formula & space group & measured & method & ΔH_f [eV atom⁻¹] \\
\hline
Y3Sb2Te & P-3m1 & - & r2SCAN+D3(BJ)-ATM & -1.5 \\
Nb5Pt3O & P63/mcm & - & r2SCAN & -1.0 \\
high-pressure δ-V2O5 & - & V2O5 (Pmmn): formation enthalpy = -1552 kJ/mol (298 K) & BEEF-vdW & -2.2 \\
V3W2Ru & P4/mmm & - & r2SCAN & -0.2 \\
AlI3 & P21/c & formation enthalpy = -303 kJ/mol (at 298 K) & r2SCAN0 & -0.9 \\
MgTa2Mn & P4/mmm & - & r2SCAN & 0.0 \\
Cu7Ag & Cmmm & - & r2SCAN & 0.1 \\
CdCu4O5 & I4/mmm & - & SevenNet-0 (machine-learned potential) & -0.5 \\
Na3ScSb2Se6 & C2/m & - & r2SCAN+rVV10 & -1.1 \\
InSbSe & Pnma & - & r2SCAN & -0.5 \\
Mg2Nb2VO8 & C2/c & - & r2SCAN & -2.9 \\
CaCu4As2 & R-3m & - & r2SCAN+rVV10 & -0.4 \\
Y3Ag2Al7 & R-3m & - & PBEsol & -0.5 \\
La5Sc4Sn4 & I4/m & - & r2SCAN & -0.7 \\
Mn3Ir2Sb3 & Imm2 & - & r2SCAN & -0.3 \\
WMoSe6 & P3m1 & - & PBEsol & 0.2 \\